Crystal	Symmetry	System	Theory	Remark	Result	measured
orthorhombic RaGe6N8	Imm2, orthorhombic	-	r²SCAN	-	modulus of elasticity in shear 80.7 GPa; Young's modulus E 201 GPa; Poisson's coefficient ν 0.25; ρ_calc 6.11 g cm⁻³; bulk modulus 133 GPa; A^U 0.36	-
monoclinic Th2ZrO6	C2/c, monoclinic	(3 1 0)-oriented surface	r²SCAN	-	surface energy σ 0.93 J m⁻²	-
SiGe	R3m	-	GGA-PBEsol	without LO-TO splitting	maximum zone-center phonon frequency (no LO-TO splitting) 406 cm^-1	Si0.5Ge0.5 (diamond-type random alloy, Fd-3m): highest zone-centre phonon 490 cm⁻¹ (film, 300 K, Raman scattering)
Na4Al3Ge3O12Cl	P-43n	-	r²SCAN	signs depend on the cell's orientation	piezoelectric stress constant (e14) 0.21 C/m²	-
monoclinic Ca3AlP3	P21/c, monoclinic	-	r²SCAN	-	average Bader volume of Ca 14.4 Å³; average Bader volume of Al 6.0 Å³; average Bader volume of P 38.0 Å³	-
monoclinic POF	P21, monoclinic	-	HSE06+D3(BJ)	-	calculated band-gap energy 5.32 eV	-
monoclinic Ba5Cd2Sb4O2	C2/m, monoclinic	-	HSE06 + spin-orbit coupling	-	σ/τ (undoped, best-conducting axis, 300 K) 0.0037 ×10¹⁸ per Ω m s; σ/τ (undoped, best-conducting axis, 600 K) 0.40 ×10¹⁸ per Ω m s; σ/τ (undoped, best-conducting axis, 900 K) 2.3 ×10¹⁸ per Ω m s; second-largest eigenvalue of the σ/τ tensor at zero doping and 300 K 0.00049 ×10¹⁸ per Ω m s; second-largest eigenvalue of the σ/τ tensor at zero doping and 600 K 0.049 ×10¹⁸ per Ω m s; second-largest eigenvalue of the σ/τ tensor at zero doping and 900 K 0.32 ×10¹⁸ per Ω m s	-
alpha-diniobium carbide	Pnma, orthorhombic	-	r²SCAN	-	elastic constant C44 81.7 GPa; elastic constant C55 141 GPa; elastic constant C66 123 GPa	-
Sc2ZnSn2	P4/mbm	-	r²SCAN	-	atomic volume 22.0 Å³/atom	-
monoclinic FrCrV2O7	P2/c, monoclinic	-	r2SCAN+U shifted to the HSE06 gap	-	absorption threshold for vertical transitions at α = 1 μm⁻¹ 3.40 eV; calculated E_onset − E_g 0.26 eV; absorption threshold for vertical transitions at α = 10 μm⁻¹ 3.51 eV; direct-transition absorption coefficient α(589 nm) 0.00 per μm; photovoltaic efficiency limit of a 0.5 μm film from direct optical transitions 1.7 %	-
InGeTe3	P-31m	holes	r2SCAN + spin-orbit coupling	The undoped crystal's own electrons and holes change the coefficient by 10 μV/K or more up to 10¹⁸ per cm³ at 600 K and up to 10¹⁹ at 900 K, and the second set's often at heavier doping and lower temperature too. Those values, of which some even have their sign reversed, hang on the gap, and on giving electrons and holes the same relaxation time. r2SCAN usually makes a gap too narrow. HSE06 gives these bands a gap of 0.78 eV	maximum power factor per unit relaxation time (PF/τ) for Seebeck magnitudes ≥ 100 μV/K at 300 K 11 ×10¹⁰ W/(m K² s)	-
triclinic MnAl2SeS3	P1, triclinic	-	r²SCAN	-	elastic constant C24 -3.4 GPa; elastic constant C25 -1.2 GPa; elastic constant C26 -0.5 GPa; elastic constant C34 -2.3 GPa; elastic constant C35 -2.8 GPa; elastic constant C36 0.7 GPa	-
trigonal ScIn2O2	P-3m1, trigonal	-	r²SCAN	-	formation energy from the elements -2.18 eV atom⁻¹	-
tetragonal ScAg6Si2	P4/mmm, tetragonal	-	r²SCAN	-	interband contribution to ε_2 at 0.5 eV 78; interband contribution to ε_2 at 0.75 eV 56; interband contribution to ε_2 at 1 eV 35; interband contribution to ε_2 at 1.25 eV 22; interband contribution to ε_2 at 1.5 eV 17; interband contribution to ε_2 at 2 eV 12	-
Pd(100) (Fm-3m)/LaScO3(100) (Pnma) interface	-	-	r2SCAN+rVV10	-	shortest interfacial contact distance 2.02 Å; dipole-induced potential shift at the interface 1.18 eV	-
beta-silicon nitride	-	carbon–boron complex (C(N)–B(Si))	r²SCAN	-	lowest energy found at a separation of 3.11 Å relative to the nearest-neighbor pair (charge state -2) -0.07 eV; lowest energy found at a separation of 3.3 Å relative to the nearest-neighbor pair (charge state -2) -0.14 eV; lowest energy found at a separation of 3.38 Å relative to the nearest-neighbor pair (charge state -2) -0.18 eV; lowest energy found at a separation of 3.58 Å relative to the nearest-neighbor pair (charge state -2) -0.24 eV	-
rhombohedral sodium indate	R-3m, rhombohedral	-	GGA-PBEsol	-	atomic volume 12.4 Å³/atom	-
tetragonal LaPd4In2	I4/mmm, tetragonal	-	r²SCAN	-	bulk resistivity at room temperature 16.0 μΩ-cm	-
YMgAl	P-62m	electrons	r2SCAN + spin-orbit coupling	The undoped crystal's own electrons and holes change the coefficient by 10 μV/K or more up to 10²¹ per cm³ at 300 K, up to 10²¹ at 600 K and up to 10²¹ at 900 K, and the second set's often at heavier doping and lower temperature too. Those values hang on the overlap, and on giving electrons and holes the same relaxation time. r2SCAN can close a real gap. HSE06 gives these bands no gap	peak τ-scaled power factor σS²/τ at 300 K 4.2 ×10¹⁰ W/(m K² s); peak τ-scaled power factor σS²/τ at 600 K 13 ×10¹⁰ W/(m K² s); peak τ-scaled power factor σS²/τ at 900 K 18 ×10¹⁰ W/(m K² s)	-
trigonal CaYRh2As2	P-3m1, trigonal	-	r²SCAN	-	electric field gradient V_zz at Ca -0.74 ×10²¹ V/m²; η of the EFG at Ca 0.00; Ca NQCC (absolute value) 0.727 MHz; highest Ca NQR frequency 0.156 MHz; electric field gradient V_zz at Y -1.65 ×10²¹ V/m²; η of the EFG at Y 0.00	-
hexagonal LiSmGe	P-62m, hexagonal	-	HSE06	-	intrinsic σ/τ along the a axis at 300 K 2.2 ×10¹⁸ per Ω m s; intrinsic σ/τ along the a axis at 600 K 4.3 ×10¹⁸ per Ω m s; intrinsic σ/τ along the a axis at 900 K 6.4 ×10¹⁸ per Ω m s; intrinsic c-axis conductivity per unit relaxation time (σ_c/τ) at T = 300 K 14 ×10¹⁸ per Ω m s; intrinsic c-axis conductivity per unit relaxation time (σ_c/τ) at T = 600 K 26 ×10¹⁸ per Ω m s; intrinsic c-axis conductivity per unit relaxation time (σ_c/τ) at T = 900 K 38 ×10¹⁸ per Ω m s	-
bixbyite dysprosium oxide	-	-	r²SCAN	-	conduction-band Fröhlich electron–phonon coupling constant 1.83; electron polaron binding energy 131 meV; e⁻ polaron eff. mass 0.70 m₀; average LO phonon energy 70 meV	-
cubic Pb2GdAl3O8	Pn-3m, cubic	155Gd Mössbauer spectrum	r²SCAN	-	isomer shift δ at the Gd site referred to a source embedded in SmPd3 0.60 mm/s; eQV_zz(Gd) -8.30 mm/s; electric field gradient V_zz at Gd -18.8 ×10²¹ V/m²; η of the EFG at Gd 0.00	-
rhombohedral ScAuAl4Ge2	R-3m, rhombohedral	-	r²SCAN	metallic, and in good metals electrons carry most of the heat	B/G 1.76; longitudinal elastic wave velocity (v_l) 5.47 km/s; transverse sound velocity 3.11 km/s; average acoustic velocity 3.46 km/s; θ_Debye 387 K; minimum lattice thermal conductivity κ_min 0.92 W m-1 K-1	-
tetragonal Na4UO5	I4/m, tetragonal	-	HSE06	-	clamped-ion dielectric permittivity ε(∞) 3.12; n 1.77; linear birefringence 0.046; reflectance in the transparent region below the gap 0.077; clamped-ion polarisability 12.9 Å³ per formula unit	-
orthorhombic PtAuInTe3	Cmcm, orthorhombic	-	r2SCAN+rVV10	-	shortest Pt–Te bond length 2.67 Å; shortest Au–Te bond length 2.74 Å; shortest Au–In bond length 2.79 Å	-
MgMn3(P2O7)2	P21/c	-	r2SCAN+U	-	electron DOS mass m_de 0.34 m₀; 300 K effective density of conduction-band states N_C 5e+18 per cm³; CB1–CB2 separation within the CBM spin channel 0.62 eV; separation between the spin-up and spin-down conduction band minima 0.18 eV; effective mass of holes 36 m₀; density-of-states mass m_d* for holes 20 m₀	-
BaWO4	Cmcm	-	r2SCAN shifted to the HSE06 gap	-	refractive index in the long-wavelength limit 2.20; clamped-ion dielectric permittivity ε(∞) 4.83; 589 nm refractive index 2.28; long-wavelength refractive-index anisotropy 0.121; optical birefringence at 589 nm 0.128; constringence 20	BaWO4 (I41/a): refractive index 1.84
cubic GdAu2In	Fm-3m, cubic	-	r²SCAN	-	average net Bader charge per Gd atom 1.66 e; average net Bader charge per Au atom -1.03 e; average net Bader charge per In atom 0.41 e	-
monoclinic Li3MgHf8Zr4N16	C2/m, monoclinic	-	r²SCAN	-	compression modulus 251 GPa	-
cubic PrFe4P12	Im-3, cubic	-	r²SCAN	-	400–700 nm absorption cross section per volume of a sphere in water in the small-particle limit 5.0 μm²/μm³; 700–1350 nm absorption cross section per volume of a sphere in water in the small-particle limit 0.85 μm²/μm³	-
trigonal MgSnCoF6	P312, trigonal	(11-20)-oriented surface, 10.6 Å film	r2SCAN+rVV10	-	net spin moment 0.33 μB per atom	-